First-principles data

At the r2SCAN level, cubic LaMgCuGa (F-43m, cubic) shows an atomic volume of 21 Å³/atom. According to SCAN, orthorhombic PdPt2AgO6 (Cmmm, orthorhombic) (+2.4% biaxial strain in the (001) plane) has an optical reflectance for 589 nm light of 37.87 %, an optical constant n at 589 nm of 3.676, an imaginary part of the refractive index at 589 nm of 1.342, an optical constant n at 193 nm of 1.634 and an imaginary part of the refractive index at 193 nm of 1.449. According to r2SCAN, orthorhombic La9B3C6Br5 (Pmmn, orthorhombic) has a DOS at the Fermi level of 0.38 per eV per atom. According to HSE06, monoclinic Ru4NiSi5 (C2/m, monoclinic) has an E_f of -0.6 eV/atom. At the HSE06 level, triclinic KNa2MnCl6 (P1, triclinic) shows a theoretical lowest direct bandgap of 1.83 eV. According to HSE06, Ag_{Pd} in cubic SrPdP (P213, cubic) (1 in 8) has a DOS within ~0.4 eV of EF of 0.305 states/eV per atom. At the r2SCAN+rVV10 level, P63/mmc Zr(10-10) on Pnma YCrO3(110) (remark: this method failed a lab check: work of separation) shows an ideal work of separation (W_sep) of 3.38 J/m². According to LDA, trigonal K2SnH6 (P-3m1, trigonal) has a bulk modulus B of 26 GPa. At the HSE06 level, C6H2BrF3 (Pc) shows a theoretical energy band gap of 5.3 eV. According to r2SCAN, Ba2AgIn2 (C2/m) has a free-carrier plasma energy without interband screening of 2.22 eV, a smallest principal value of unscreened ħω_p of 1.78 eV, a first (lowest) plasmon energy of 9.25 eV, a plasmonic quality factor −ε1/ε2 at 633 nm of 0.05, a solar absorptance of an opaque sample of 45 % and a VLT (10 nm film) of 25 %. At the r2SCAN level, Li4Au2InSn (R3m) shows a ρ of 8.00 g/cc, an energy relative to the most stable decomposition products of -1 meV/atom, an E_coh of 2.89 eV/atom and a total DOS at the Fermi energy of 0.27 per eV per atom. According to r2SCAN+rVV10, a-Sb-Se-Ge (36 at.% Se and 22 at.% Ge, balance Sb) (remark: a learned potential made the glass) has a harmonic phonon specific heat at 500 K of 0.257 J/(g K) and a harmonic phonon specific heat at 600 K of 0.259 J/(g K). According to r2SCAN+U+rVV10, trigonal TlNiRuCl6 (P312, trigonal) has a density of states effective mass for electrons of 5.1 m₀, a Nc at 300 K of 2.9e+20 per cm³, a gap to the next-higher conduction band in the same spin channel of 1.23 eV, an effective mass (holes) of 9.5 m₀, an effective hole mass for density of states calculations of 9.7 m₀ and an effective density of states for holes at T = 300 K of 7.5e+20 per cm³. At the r2SCAN+U+rVV10 level, LiTl2MnBr6 (P21/c) shows a m(Mn) of 4.09 Bohr magnetons. According to r2SCAN+rVV10, PtIn2(111)/WO3(001) (remark: this method failed a lab check: work of separation) has an ideal work of separation (W_sep) of 0.68 J/m². At the r2SCAN level, hexagonal LaZn5 (P6/mmm, hexagonal) shows a median phonon energy weighted by contribution to the resistivity at 77 K of 11 meV. According to r2SCAN, monoclinic Zr2Co2Ni (C2/c, monoclinic) has an atomic volume of 15 Å³/atom. According to HSE06, monoclinic CsLiInBr3 (P21/m, monoclinic) has a theoretical energy band gap of 3.7 eV. According to r2SCAN+D3(BJ), hexagonal InS (P-6m2, hexagonal) (remark: without LO-TO splitting) has a highest Γ-point phonon frequency of 296 1/cm. Experimentally, InS (Pnnm) has a highest zone-centre phonon of 317.6 cm⁻¹ (single crystal, 300 K, Raman scattering). At the r2SCAN level, triclinic RbSb2(PO4)(SO4)2 (P-1, triclinic) shows a bulk modulus B of 29 GPa. According to r2SCAN, CaSiP2 (C2/c) has an energy separation ΔE to the next valence band of 0.00 eV. At the r2SCAN level, orthorhombic Ca2LaRh (Cmcm, orthorhombic) shows a λe-ph of 0.14, a share of the total EPC constant due to the three lowest-frequency phonon branches of 26 %, a SC transition temperature (Tc) of 0.00 K, a superconducting Tc from anisotropic theory of 0.00 K, a renormalized Sommerfeld coefficient γ0(1 + λep) of 4.2 mJ/(K² mol of formula units) and a N(EF) for both spins of 0.39 per eV per atom. At the r2SCAN level, Hf4PdGa (I422) shows a 400–700 nm absorption cross section per volume of a sphere in water in the small-particle limit of 18 μm²/μm³ and a 700–1350 nm absorption cross section per volume of a sphere in water in the small-particle limit of 4.3 μm²/μm³. At the LC-ωPBE level, double perovskite Cs2NaBiCl6 (on the r2SCAN+rVV10 structure) shows a theoretical lowest direct bandgap of 9.75 eV. At the r2SCAN level, cubic MnFe3Co4 (Im-3m, cubic) shows an atomic volume of 12 Å³/atom. According to HSE06 with spin–orbit coupling, electrons in Ru2TiSi (Fm-3m) has a Seebeck coefficient (1e+18 cm⁻³ doping, 600 K) of -567 μV K⁻¹, a Seebeck coefficient (1e+19 cm⁻³ doping, 600 K) of -374 μV K⁻¹, a Seebeck coefficient (1e+20 cm⁻³ doping, 600 K) of -188 μV K⁻¹ and a Seebeck coefficient (1e+21 cm⁻³ doping, 600 K) of -72 μV K⁻¹. At the r2SCAN+DMFT at 600 K with U = 0.5 eV, J = 0 eV and a fixed double counting, paramagnetic, from the conductivity under 0.5 eV level, Mn3FeAl4 (P4/mmm) (u: 0.5, j: 0.0, double counting: fixed, kelvin: 600, wavelength: 555) shows a ħω_p (DMFT, σ(ω) integrated from 0 to 0.5 eV) of 6.00 eV. At the r2SCAN+rVV10 level, monoclinic NaCeAgSe3 (P21/m, monoclinic) shows a theoretical lowest direct bandgap of 0.33 eV. According to optB88-vdW, CuTi2Te4 (C2/m) (remark: doubtful: it includes the strain energy of another functional's geometry) has an E_f of -0.5 eV/atom. At the r2SCAN level, TiMoS3 (P21/m) shows an atomic volume of 17 Å³/atom. According to r2SCAN+rVV10, cubic Cs2ScInI6 (Fm-3m, cubic) has an EFG Vzz (Cs) of 0.00 ×10²¹ V/m², an EFG Vzz (Sc) of 0.00 ×10²¹ V/m², an EFG Vzz (In) of 0.00 ×10²¹ V/m², an EFG Vzz (I) of 23.5 ×10²¹ V/m², an EFG asymmetry parameter η at the I site of 0.00 and an I NQCC (absolute value) of 391 MHz. According to r2SCAN, rhombohedral Pd3AuSn2Sb6 (R-3, rhombohedral) has an atomic volume of 24 Å³/atom.